Cu2Cr3TiSe8 (R-3m) / r2SCAN / ρλ figure of merit along the worst transport axis 43.2 ×10⁻¹⁶ Ω m² / transport spin polarisation 26 %
NaPt2Se3 (R-3m) / r2SCAN+D3(BJ) (remark: doubtful) / ε_∞ (isotropic average) 10.82 / directionally averaged long-wavelength refractive index 3.289
MnAu3Al (P21/m) / r2SCAN / net magnetic moment μ 0.00 μ_B/atom
LiBiS (P21/m) / vdW-DF3-opt2 / B_0 25 GPa
hexagonal Hf1 Sc1 Sn1 (P6₃/mmc), (10-12) face / r2SCAN / vacuum work function 3.73 eV
orthorhombic N2 Ti1 V2 W1 (Imm2), (100) face, 7.9 Å thick / HSE12 / vacuum work function 3.65 eV
KLaS2 (R-3m), -3% uniaxial strain along [1-100] / r2SCAN / average volume per atom 28.8 Å³ per atom; vs observed: unstrained KLaS2 (R-3m): volume 28.79 Å³/atom (300 K, diffraction)
AgInS2 (P3m1) / r2SCAN+rVV10 / average volume per atom 24.4 Å³ per atom; vs observed: AgInS2 (R-3m): volume 19.76 Å³/atom (diffraction)
amorphous Ge40Si17Se28.8S14.2 / a learned potential / ρ_mass 3.794 g/cm3 / atomic number density 37.381 atoms/nm³ / mean coordination number (MCN) 3.125
ZnCr2TiO6 (R3) / r2SCAN+U / saturation magnetic polarisation J_s 0.70 T
cubic In1 Li1 Ni1 Zr1 (F-43m), temperature: 300 / derived from AMSET without the carriers' screening of phonons (r2SCAN's bands fitted to HSE06's, with spin-orbit coupling), and from the phonons' Boltzmann equation (r2SCAN) / figure of merit zT at 600 K and optimal hole doping, with κ_l scaled from its 300 K value 0.65
orthorhombic Ba2 Cu1 S3 (Immm) / r2SCAN / B_0 50 GPa
MgCu2Te2 (R-3m) / HSE12s / computed smallest direct gap 1.665 eV
monoclinic Co2 Hf1 Sb2 Ti1 (Pm) / r2SCAN shifted to the HSE06 gap / computed energy difference ΔE (absorption onset minus band gap) 0.57 eV / threshold energy for direct absorption of 10 per micrometer 2.15 eV / α_dir(589 nm) 4.0 per μm / theoretical maximum power conversion efficiency of a 0.5 μm thick solar cell from direct absorption 17.4 %
Tm3B5O12 (Pmna), interstitial O, in the growth that favours it most / r2SCAN with HSE06 band edges / defect formation energy at mid-gap 3.23 eV
tetragonal Ag1 Au3 Y2 (P4mm) / r2SCAN / B_0 99 GPa
cubic Ba₂ScCmO₆ (Fm-3m) / r2SCAN / unscreened Drude plasma frequency ħω_p 2.18 eV / solar absorptivity of the opaque material 78 % / daylight transmission at 10 nm thickness 89 %
YFe2B2 (I4/mmm), (103) surface / r2SCAN / vacuum work function 3.25 eV
triclinic Au1 I6 Na2 Te1 (P1) / HSE06 / computed smallest valence-to-conduction band separation at the same k-point 0.72 eV
CaCuScTe2Se (Cmcm) / HSE06 with spin–orbit coupling / intrinsic S at T = 600 K (DOS scattering model) 187 μV K⁻¹ / intrinsic S at T = 900 K (DOS scattering model) 72 μV K⁻¹
monoclinic B3 H12 Na1 Zn1 (P2₁/c) / r2SCAN shifted to the HSE06 gap / threshold energy for direct absorption of 1 per micrometer 7.44 eV / computed energy difference ΔE (absorption onset minus band gap) 0.36 eV / threshold energy for direct absorption of 10 per micrometer 7.76 eV / α_dir(589 nm) 0.00 per μm / theoretical maximum power conversion efficiency of a 0.5 μm thick solar cell from direct absorption 0.0 %
tetragonal Mg2 N5 Zr3 (I4/mmm) / r2SCAN+rVV10 / mass per unit volume 5.70 g/cm3 / ΔE vs. competing phases 21 meV per atom / cohesive energy E_c 6.29 eV atom⁻¹ / density of states at the Fermi level 0.12 per eV per atom
orthorhombic Am1 Br2 (Pnma) / r2SCAN+rVV10 / saturation magnetic polarisation J_s 0.84 T
orthorhombic Ag3 Nb1 S2 Se2 (Cmm2), (111) face, top layer Ag (out of Ag₂Se), then S, from the bulk band edges / r2SCAN+rVV10 / surface IP 4.78 eV
orthorhombic Ba2 In1 Zn3 (Fmmm) / r2SCAN / Zn–Zn nearest-neighbor distance 2.67 Å / minimum Zn–In interatomic distance 2.73 Å / minimum Ba–Zn interatomic distance 3.48 Å
rhombohedral C2 Mg1 O6 Tl2 (R-3) / r2SCAN+rVV10 / average volume per atom 14.3 Å³ per atom
Ge(111) (Fd-3m) on Sm₂O₂S(0001) (P-3m1) / r2SCAN+rVV10 / shortest distance across the interface 2.99 Å
hexagonal C2 S1 Sb1 Sc4 (P-6m2) / r2SCAN / G-modulus 78.1 GPa / elastic modulus (E) 192 GPa / Poisson's ratio ν 0.23 / mass per unit volume 4.45 g/cm3 / inverse volume compressibility 117 GPa / A^U 0.03
Hf8As16H (Pm), no spin / r2SCAN / formation enthalpy -0.76 eV atom⁻¹
monoclinic As3 Ge2 Si1 (C2/m) / r2SCAN+rVV10 / overall nucleus-to-nucleus thickness of the 2D sheet 4.86 Å / interlayer spacing in the crystal 6.86 Å / shortest interlayer contact 3.58 Å
trigonal Ni1 Rh1 Zn1 (P-3m1) / r2SCAN / site-resolved magnetic moment (Rh) 0.43 Bohr magnetons
rhombohedral Au1 Ba8 Pt3 (R-3m) / r2SCAN+rVV10 / G-modulus 6.4 GPa / elastic modulus (E) 16.7 GPa / Poisson's ratio ν 0.31 / mass per unit volume 5.73 g/cm3 / inverse volume compressibility 13.9 GPa / A^U 1.6